DFT results

DFT (PBEsol) gives Ba<sub>5</sub>Zn<sub>3</sub>Al<sub>2</sub>Bi [P-6m2, #187] a density of 5.64 g/cm³ and a states at Fermi level of 0.54 per eV per atom.

In experiments on unstrained AlSb (F-43m), the band gap is 1.68 eV (27 K). PBE+SOC gives AlSb (aluminium antimonide) ((001) plane strained biaxially by +1%) a theoretical band gap of 0.93 eV.

In the lab, Zn2PN3 (Cmc21) shows a band gap of 3.8 eV (powder, 295 K, diffuse reflectance). DD-r2SCANH with spin-orbit coupling predicts that wurtzite-derived Zn<sub>2</sub>PN<sub>3</sub> has a theoretical band gap of 4.76 eV.

optB88-vdW predicts that MoWC<sub>2</sub> [R-3m, #166] has a volume of 10.5 Å³/atom.

revPBE+D3(BJ) gives a neutral Al antisite on the Se site in a sheet of Al<sub>2</sub>SeS (36-atom simulation cell, with respect to the elemental phases) (remark: doubtful: it includes the strain energy of another functional's geometry) a defect formation energy of 4.20 eV.

r2SCAN meta-GGA gives half-Heusler HfPdSn [F-43m] a theoretical band gap of 0.48 eV.

As measured, Hg3S2F2 (I213) has a volume of 19.26 Å³/atom (diffraction). r2SCAN meta-GGA predicts that Hg<sub>3</sub>S<sub>2</sub>F<sub>2</sub> [I2<sub>1</sub>3, #199] has a volume of 19.6 Å³/atom.

HSE06 hybrid DFT gives KZnSb [P6<sub>3</sub>/mmc, #194] a net moment of 0.00 μB/atom.

r2SCAN meta-GGA gives rhombohedral perovskite praseodymium orthoaluminate (remark: 4f moments left out) a net moment of 0.00 μB/atom.

PET-OMAD-S+D3(BJ) (machine-learned potential) gives an isolated sheet of WMoS<sub>2</sub>Se<sub>2</sub> [Cm, #8] (number of layers: 3) a cleavage energy of 0.92 J/m2.

GW (G0W0 from PBEsol) predicts that lithium niobite (LiNbO<sub>2</sub>) (at 16 gigapascals) has a theoretical band gap of 2.55 eV.

r2SCAN+rVV10 predicts that MnSe [P-43m] has a lead of the lowest order, collinear or not, over parallel spins of 355 meV per magnetic atom.

B3LYP predicts that ScAgSe2 [P-3m1] (+1.5% biaxial strain in the (0001) plane) has a theoretical smallest direct gap of 2.285 eV.

r2SCAN meta-GGA predicts that Na<sub>3</sub>CaNiGe [P4/nmm, #129] has a width of the clear window above the lowest plasmon of 0.00 eV, a width of the hyperbolic range of photon energy of 0.00 eV, a chroma C* of 12, a lightness L* of 85, a redness a* of 3 and a yellowness b* of 12.

Measurements on CdTiO3 (R-3) find a band gap of 4.0 eV (film, 151.04 nm, UV-Vis transmission). r2SCAN meta-GGA predicts that ilmenite-type cadmium titanium oxide has a theoretical band gap of 3.50 eV.

r2SCAN+D4 predicts that YNbN<sub>2</sub>I<sub>2</sub> [P2<sub>1</sub>/m, #11] has an energy of formation of -1.43 eV/atom.

When SrGe2 (P-3m1) is measured, the volume is 25.11 Å³/atom (diffraction). PET-OMat-S (machine-learned potential) gives trigonal strontium digermanide a volume of 26.0 Å³/atom.

r2SCAN meta-GGA predicts that LiFeH<sub>2</sub> [P4/mmm, #123] has a largest atomic moment of 2.10 μB, a magnetisation of 0.91 T, a size of the spin polarisation at Fermi level of 25 % and a lead of parallel spins over the best other order of 26 meV per magnetic atom.

MS2 gives B<sub>2</sub>NP [P-4m2, #115] a mean electron mass of 0.30 m_e.

PET-MAD-S 1.6 (machine-learned potential) predicts that D022 niobium trialuminide (at 15 gigapascals) has a volume of 14.3 Å³/atom.

r2SCAN meta-GGA gives Ac(CN2)Cl [P21/m] (remark: without LO-TO splitting) a top optical phonon of 2061 cm-1.

HSE06 hybrid DFT gives Rb<sub>2</sub>S<sub>2</sub> (dirubidium disulfide) [P-62m, #189] a theoretical band gap of 2.67 eV.

r2SCAN+rVV10 predicts that Cs<sub>2</sub>CuInCl<sub>6</sub> [R-3m, #166] has an energy of formation of -1.72 eV/atom.

r2SCAN meta-GGA gives NaLuF<sub>4</sub> (sodium lutetium tetrafluoride) [I4/mcm, #140] a shear modulus of 40.4 GPa and a Young's modulus of 102 GPa.

r2SCAN+D4 gives B<sub>2</sub>SeS [P-3m1, #164] a net moment of 0.00 μB/atom.

SCAN gives CsCl-type LuZn a density of states within about 0.2 eV of the Fermi level of 0.678 states/eV per atom and a mean Fermi velocity of 4.987 10⁵ m/s.

PET-MAD-S 1.6 (machine-learned potential) gives AlB<sub>2</sub>N<sub>2</sub>P [I-4m2, #119] a lowest optical phonon at the zone centre (negative if imaginary) of 293.4 cm⁻¹.

MS2 predicts that CuCd [P4/mmm, #123] has a density of states within about 0.2 eV of the Fermi level of 0.258 states/eV per atom and a mean Fermi velocity of 13.74 10⁵ m/s.

PBEsol+D3(BJ) gives Ge<sub>3</sub>Si<sub>3</sub>N<sub>8</sub> [Pm, #6] ([001] axis strained uniaxially by +1%) a hole mass (harmonic mean over directions) of 1.218 m_e.

r2SCAN meta-GGA predicts that VPt<sub>6</sub>Be [Fm-3m, #225] has a volume of 14.3 Å³/atom.

r2SCAN meta-GGA predicts that YTiGa [P4/nmm, #129] has a lowest optical phonon at the zone centre (negative if imaginary) of 101.1 cm⁻¹.

r2SCAN meta-GGA predicts that Ir<sub>2</sub>RhPt [P4mm, #99] has a volume of 14.4 Å³/atom.